Computed values

We ran DFT-r2SCAN on Rb4Au7Sn2 in R-3m and found that its density is 8.22 g/cm3, its cohesive energy (E<sub>coh</sub>) is 2.96 eV/atom and its density of states at the Fermi level is 0.25 per eV per atom.
When LiCu<sub>2</sub>Ge in Fm-3m is calculated with MS2, the heat of formation is -0.19 eV/atom.
We ran PET-OMat-S+D3(BJ) (machine-learned potential) on ordered Sc<sub>0.5</sub>Al<sub>0.5</sub>N in R3m and found that its atomic volume is 12.4 A^3/atom.
We ran DFT-r2SCAN on NaNbMoO<sub>6</sub> in R3 (remark: without LO-TO splitting) and found that its highest Γ-point phonon frequency is 969 cm^-1.
When AuAl<sub>2</sub> in Fm-3m (in the unit cell of PtAl<sub>2</sub>) is calculated with EAM (force field), the elastic stiffness constant C<sub>11</sub> is 122.8 GPa, the elastic stiffness constant C<sub>12</sub> is 104.8 GPa and the elastic stiffness constant C<sub>44</sub> is -21.90 GPa.
When Zn<sub>2</sub>NBr in Pnma (biaxial ε<sub>∥</sub> = -1.2%, (100) plane) is calculated with DFT-PBE (remark: doubtful), the hole effective mass m<sub>h</sub>* harmonically averaged over directions is 1.111 m₀.
We ran DFT-r2SCAN on KNb<sub>5</sub>O<sub>13</sub> in Pbcm and found that its density is 4.58 g/cm3, its signed distance to the hull of all other phases (positive above) is -11 meV per atom and its cohesive energy (E<sub>coh</sub>) is 6.56 eV/atom.
When Cs<sub>2</sub>PdBr<sub>6</sub> in I4/mmm is calculated with DFT-HSE06, the computed E<sub>gap</sub> is 1.11 eV. Experimentally, Cs2PdBr6 (vacancy-ordered perovskite, Fm-3m) has a band gap of 1.6 eV (direct).
We ran the learned potential PET-MAD on RbPd2Bi2 in I4/mmm and found that its ΔE<sub>MLIP</sub> (lowest alternative structure found minus the crystal, each at its MLIP-relaxed geometry) is -82 meV per atom.
We ran PET-OMat-S (machine-learned potential) on hexagonal HfB<sub>2</sub> and found that its atomic volume is 10.0 A^3/atom. Measurements on it find a volume of 9.90 Å³/atom (diffraction).
We ran DFT-PBEsol on LaCo<sub>2</sub>B<sub>2</sub> in I4/mmm (+1% [001] uniaxial strain) and found that its lowest zone-centre optic mode frequency (negative when imaginary) is 123.8 cm^-1, its 300 K lattice-scattering resistivity in the basal plane is 25.00 micro-ohm cm, its phonon resistivity ρ<sub>ph</sub> parallel to c at room temperature is 16.27 micro-ohm cm, its dimensionless electron–phonon coupling λ<sub>el</sub>-ph is 0.327 and its conduction-electron mean free path at room temperature is 7.186 nm. In experiments on unstrained LaCo2B2 (I4/mmm), the resistivity is 70 μΩ cm (polycrystal, 300 K, DC four-probe).
When Li<sub>4</sub>(CN<sub>2</sub>)F<sub>2</sub> in Pmna is calculated with DFT-HSE06, the total magnetic moment per atom is 0.00 μ_B/atom.
We ran DFT-PBEsol on Be<sub>4</sub>TeO<sub>7</sub> in F-43m (at 6 GPa) and found that its lowest zone-centre optic mode frequency (negative when imaginary) is 147.5 cm^-1, its average high-frequency dielectric constant is 3.334, its polarization-averaged long-wavelength refractive index is 1.826 and its optical birefringence (extraordinary minus ordinary) is 0.000.
When SrZn2Ge2O7 in Cmcm is calculated with r²SCAN, quasi-harmonic to first order, the axial thermal expansivity (1/c)(dc/dT) at room temperature from the r2SCAN meta-GGA is 8.2 10⁻⁶/K.
We ran r²SCAN, from the optical spectrum on CaC2-type LuC<sub>2</sub> and found that its free-carrier plasma frequency ω<sub>p</sub> is 7.44 eV.
We ran r²SCAN, of the electrons alone, at long wavelengths on HgVO3 in C2/m and found that its optical anisotropy Δn is 0.371 and its optical refractive index is 2.366.
We ran r²SCAN+U on Ag<sub>2</sub>FeO<sub>4</sub> in Fddd and found that its atomic volume is 13.2 A^3/atom.
When BaTa<sub>2</sub>O<sub>6</sub> in C2/m is calculated with DFT-r2SCAN, the atomic volume is 15.7 A^3/atom.
When LiBiPoI<sub>2</sub> in R3m is calculated with optB86b-vdW, the total magnetic moment per atom is 0.00 μ_B/atom.
We ran DFT-r2SCAN on LaFePO in P4/nmm and found that its density is 5.83 g/cm3, its signed distance to the hull of all other phases (positive above) is -83 meV per atom and its cohesive energy (E<sub>coh</sub>) is 5.78 eV/atom.
We ran DFT-r2SCAN on MgAu<sub>3</sub> in I4/mmm and found that its density is 14.79 g/cm3, its signed distance to the hull of all other phases (positive above) is -3 meV per atom, its cohesive energy (E<sub>coh</sub>) is 3.40 eV/atom and its density of states at the Fermi level is 0.24 per eV per atom.
When TiAgCuAl in P4mm is calculated with DFT-PBEsol, the electronic density of states near the Fermi level (within about 0.2 eV) is 0.720 states/eV per atom, the average Fermi velocity is 3.740 10⁵ m/s, the shear modulus (VRH average) is 52.65 GPa, the VRH-averaged elastic modulus E is 139.2 GPa, the elastic stiffness constant C<sub>11</sub> is 187.2 GPa and the elastic stiffness constant C<sub>12</sub> is 88.19 GPa.
We ran DFT-PBEsol on ordered Ga<sub>0.5</sub>Al<sub>0.5</sub>N in P4/mmm and found that its density is 5.834 g/cm3, its mean nearest-neighbor separation is 2.070 angstrom, its length of lattice vector a is 2.927 angstrom, its unit cell dimension c is 4.143 angstrom and its mean distance d<sub>avg</sub> of the 6 nearest atoms from the Ga site is 2.070 angstrom.
When CuInTe<sub>2</sub> in I-42d is calculated with DFT-r2SCAN, the atomic volume is 30.3 A^3/atom. In the lab, it shows a volume of 29.33 Å³/atom (diffraction).
We ran DFT-PBEsol on In<sub>2</sub>AlN<sub>3</sub> in I-4m2 (+2.4% [001] uniaxial strain) and found that its ⟨ε<sub>⊥</sub>⟩ is -0.908 %.
When KB<sub>5</sub>C in P4mm is calculated with DFT-r2SCAN, the electronic contribution to the dielectric constant is 5.72, the min ω<sub>opt</sub>(Γ) is 225 cm^-1 and the ω<sub>max</sub>(Γ) with LO–TO splitting is 1270 cm^-1.
We ran DFT-r2SCAN on Pb<sub>3</sub>As<sub>2</sub> in R-3m and found that its density is 8.69 g/cm3, its cohesive energy (E<sub>coh</sub>) is 2.95 eV/atom and its density of states at the Fermi level is 0.151 per eV per atom.
We ran DFT-r2SCAN on InMo<sub>3</sub>Se<sub>3</sub> in P6<sub>3</sub>/m and found that its atomic volume is 22.8 A^3/atom.
When RbGeCl3 in P21/m is calculated with DFT-HSE06, the computed smallest valence-to-conduction band separation at the same k-point is 4.63 eV. Experimentally, it has an optical gap of 3.9 eV (powder, UV-visible absorption edge).
We ran MS2 on Heusler ScPt<sub>2</sub>Sn and found that its atomic volume is 17.4 A^3/atom. Experimentally, ScPt2Sn (Fm-3m) has a volume of 17.28 Å³/atom (diffraction).
We ran DFT-r2SCAN on K in Fm-3m and found that its elastic stiffness constant C<sub>44</sub> is 2.64 GPa, its directionally averaged bare plasma frequency is 4.242 eV, its direction-averaged ρλ is 22.96 10⁻¹⁶ Ω m² and its polycrystalline Poisson's ratio ν (Hill average) is 0.348. In experiments on K (Im-3m), the plasma energy is 3.94 eV (from optical plasma edge, core polarisation neglected). In experiments on K (bcc, Im-3m), the Poisson's ratio is 0.35 (polycrystal, derived from measured elastic moduli).
When ordered Sc<sub>0.5</sub>In<sub>0.5</sub>N in P4/mmm is calculated with PET-OMat-S (machine-learned potential) (remark: doubtful), the average lattice thermal conductivity at room temperature is 12.51 W/m·K, the in-plane (⊥ c) lattice thermal conductivity at room temperature is 13.56 W/m·K, the κ<sub>ph</sub> ∥ c at room temperature is 10.40 W/m·K and the lattice thermal conductivity (κ<sub>xx</sub> + κ<sub>yy</sub> + κ<sub>zz</sub>)/3 at room temperature with one isotope per element is 12.52 W/m·K.